compound & symmetry & case & method & remark & result & experimental value \\
\hline
Ga$_2$SiSe & I$\bar{4}$2d, #122 & - & HLE16 & - & computed energy gap 1.35 eV & - \\
silver aluminum selenide (AgAlSe$_2$) & P3m1, #156 & -0.75% uniaxial strain along [1-100] & DFT-PBEsol & - & V/N 20.8 Å³ per atom & unstrained AgAlSe2 (I-42d): volume = 23.83 Å³/atom (diffraction) \\
CrIrPt intermetallic & I4mm, #107 & - & DFT-r2SCAN & - & V/N 14.1 Å³ per atom & - \\
Ti$_4$TaMn intermetallic & C2/m, #12 & - & DFT-r2SCAN & - & density of states at the Fermi level with spin-orbit coupling 0.72 per eV per atom; cohesive energy including spin-orbit coupling 4.90 eV per atom & - \\
BaSr$_2$Bi$_2$ intermetallic & P$\bar{3}$m1, #164 & - & r²SCAN with spin–orbit coupling & The undoped crystal's own electrons and holes change the coefficient by 10 μV/K or more up to 10¹⁸ per cm³ at 900 K, and the second set's often at heavier doping and lower temperature too. Those values hang on the gap, and on giving electrons and holes the same relaxation time. r2SCAN usually makes a gap too narrow. HSE06 gives these bands a gap of 1.01 eV & relaxation-time-normalized electrical conductivity of the undoped crystal parallel to the a axis at 600 K 0.00021 ×10¹⁸ per Ω m s; relaxation-time-normalized electrical conductivity of the undoped crystal parallel to the a axis at 900 K 0.013 ×10¹⁸ per Ω m s; conductivity-to-relaxation-time ratio (undoped, c direction, 600 K) 0.00038 ×10¹⁸ per Ω m s; conductivity-to-relaxation-time ratio (undoped, c direction, 900 K) 0.020 ×10¹⁸ per Ω m s & - \\
rubidium manganese fluoride (Rb$_3$MnF$_7$) & P4/mbm, #127 & - & r²SCAN+U & - & elastic stiffness C11 36.3 GPa; elastic stiffness C12 27.9 GPa; elastic stiffness C13 22.5 GPa; elastic stiffness C33 59.6 GPa; elastic stiffness C44 21.3 GPa; elastic stiffness C66 20.0 GPa & - \\
Os(0001) on HfO2(100) (polar orthorhombic hafnia structure) & - & - & r²SCAN+rVV10 with HSE06 band edges & - & n-type barrier height 2.56 eV & - \\
Y3ZnTe2 & Immm & - & r²SCAN+rVV10 & - & interband imaginary permittivity ε″ at 0.5 eV 24; interband imaginary permittivity ε″ at 0.75 eV 22; interband imaginary permittivity ε″ at 1 eV 22; interband imaginary permittivity ε″ at 1.25 eV 17; interband imaginary permittivity ε″ at 1.5 eV 14; interband imaginary permittivity ε″ at 2 eV 8.7 & - \\
manganese gallium selenide (MnGaSe$_3$) & C2/m, #12 & - & r²SCAN+rVV10 shifted to the HSE06 gap & - & RI at 589 nm (along b) 2.62; 589 nm refractive index for polarization 8° off the c-axis 3.05; refractive index at 589 nm nearly parallel to a* 2.90 & - \\
Fe7Mo3O18 & Cmmm & - & r²SCAN+U & - & ρ 4.82 g cm⁻³; energy relative to the most stable decomposition products 93 meV/atom & - \\
La$_3$Ni$_2$Sn$_7$ intermetallic & Cmmm, #65 & 119Sn Mössbauer spectrum & DFT-r2SCAN & - & average Mössbauer isomer shift (IS) referenced to CaSnO$_3$ or SnO$_2$ 2.07 mm/s & - \\
Y2Zr2O7 & Fd-3m & - & DFT-r2SCAN & without LO-TO splitting & top zone-centre optical mode 778 cm⁻¹ & - \\
rocksalt nickel oxide & - & - & BEEF-vdW & - & elastic constant C$_{33}$ 318 GPa; elastic constant C$_{44}$ 62.5 GPa; elastic constant C$_{66}$ 62.5 GPa & C44 = 110 GPa (298 K, experiment quoted from du Plessis et al. 1971) \\
Pd2AuAl2 & P4/mbm & - & DFT-r2SCAN & - & number of electrons in occupied 4d states per Pd atom 9.4; occupied Pd 4d band center relative to the Fermi level -3.97 eV; number of electrons in occupied 5d states per Au atom 9.7; occupied Au 5d band center relative to the Fermi level -4.57 eV; number of electrons in occupied 3p states per Al atom 2.2; occupied Al 3p band center relative to the Fermi level -4.00 eV & - \\
MgPt$_4$ intermetallic & I4/m, #87 & - & DFT-r2SCAN & - & L* (CIELAB colour) 85; CIELAB red-green coordinate a* 0.00; CIELAB b* 0.00; metric chroma C*$_{ab}$ 0.00 & - \\
AgBi2Se3Cl & P21/m & Bi vacancy, site 2e at 0.19 0.25 0.93 & DFT-HSE06 & - & transition level (3−/+) above E$_v$ 0.50 eV; transition level (3−/+) below E$_c$ 0.60 eV & - \\